Calculated properties

TaVPt6 in Cmmm, +1.6% biaxial strain in the (001) plane / PBEsol+DMFT / γ: 16.936 mJ/(mol K²)
monoclinic RuCoZr$_{2}$Si$_{2}$ in #12 / PBEsol+DMFT / γ: 9.354 mJ/(mol K²)
V4SiS8 in F-43m, on the lattice of V4SiSe8 / PBEsol+DMFT / γ: 98.07 mJ/(mol K²)
orthorhombic PdNi$_{2}$S$_{4}$ in #65 / PBEsol+DMFT / γ: 12.131 mJ/(mol K²)
orthorhombic Cr$_{3}$TiTa$_{2}$P$_{3}$ in #38 / PBEsol+DMFT / γ: 11.106 mJ/(mol K²)
orthorhombic SnIn$_{3}$Co$_{2}$Cu$_{2}$ in #25, in the Cu$_{2}$Au$_{2}$In$_{3}$Sn lattice / PBEsol+DMFT / γ: 67.848 mJ/(mol K²)
monoclinic Ru$_{2}$Ca$_{2}$N$_{3}$ in #12 / PBEsol+DMFT / γ: 11.648 mJ/(mol K²)
orthorhombic Ni$_{4}$PdPt$_{3}$ in #25 / PBEsol+DMFT / γ: 77.048 mJ/(mol K²)
Hf2ZrNbN4 in P3m1 / PBEsol+DMFT / γ: 7.512 mJ/(mol K²)
rhombohedral IrCo$_{3}$Sc$_{2}$ in #166 / PBEsol+DMFT / γ: 18.132 mJ/(mol K²)
rhombohedral Sn$_{6}$AuNi in #148 / PBEsol+DMFT / γ: 8.776 mJ/(mol K²)
hexagonal MoP / PBEsol+DMFT / γ: 1.994 mJ/(mol K²) [observed: Sommerfeld coefficient = 2.38 mJ/(mol K²) (from the heat capacity, on a single crystal)]
Au2AgCoIn2 in P-4m2 / PBEsol+DMFT (remark: not the ground state) / γ: 92.82 mJ/(mol K²)
rhombohedral CrRu$_{3}$N$_{4}$ in #166, in the Ti$_{3}$CrN$_{4}$ lattice / PBEsol+DMFT / γ: 49.456 mJ/(mol K²)
CsVS2 in C2/c, on the lattice of CsVSe2 / PBEsol+DMFT / γ: 63.96 mJ/(mol K²)
rhombohedral ordered W$_{1.5}$Mo$_{1.5}$Al in #155 / PBEsol+DMFT (remark: doubtful: differences from other cells or methods may come from unequal k-meshes, smearings or other settings) / γ: 4.644 mJ/(mol K²)
cubic GaZnRhIr in #216 / PBEsol+DMFT / γ: 2.456 mJ/(mol K²)
tetragonal Al$_{5}$CoRu$_{4}$ in #123, in the Cu$_{4}$CoAl$_{5}$ lattice / PBEsol+DMFT / γ: 19.15 mJ/(mol K²)
tetragonal CuSrO$_{2}$, -2.4% (100) biaxial strain / PBEsol+DMFT / γ: 2.844 mJ/(mol K²)
ScV2 in P6/mmm, +1% biaxial strain in the (0001) plane / PBEsol+DMFT / γ: 9.030 mJ/(mol K²)
cubic ZnRhIrSi in #216 / PBEsol+DMFT / γ: 4.376 mJ/(mol K²)
tetragonal SnFeLa$_{3}$ in #99 / PBEsol+DMFT / γ: 8.835 mJ/(mol K²)
cubic Ga$_{4}$Ti in #229 / PBEsol+DMFT / γ: 15.375 mJ/(mol K²)
tetragonal Co$_{2}$SrPAs in #107, (100) facet, thickness t = 7.6 Å / PBEsol+DMFT / γ: 13.390 mJ/(mol K²)
tetragonal Ti$_{5}$Co$_{4}$Nb in #123 / PBEsol+DMFT / γ: 46.01 mJ/(mol K²)
D022 Al$_{3}$V in #139, +1.6% strain applied along the [100] axis / PBEsol+DMFT / γ: 2.876 mJ/(mol K²)
hexagonal RhB in #187 / PBEsol+DMFT / γ: 2.012 mJ/(mol K²)
tetragonal Ga$_{2}$TiMg in #123 / PBEsol+DMFT / γ: 4.336 mJ/(mol K²)
VPdN2 in I-42d, on the lattice of MnPdN2 / PBEsol+DMFT / γ: 9.152 mJ/(mol K²)
Co3Ag in P-6m2, (11-20) surface, 3.9 Å film / PBEsol+DMFT / γ: 196.36 mJ/(mol K²)
RuIr5 in Cmmm / PBEsol+DMFT / γ: 13.068 mJ/(mol K²)
cubic LiCo$_{2}$Si in #225 / PBEsol+DMFT / γ: 4.780 mJ/(mol K²)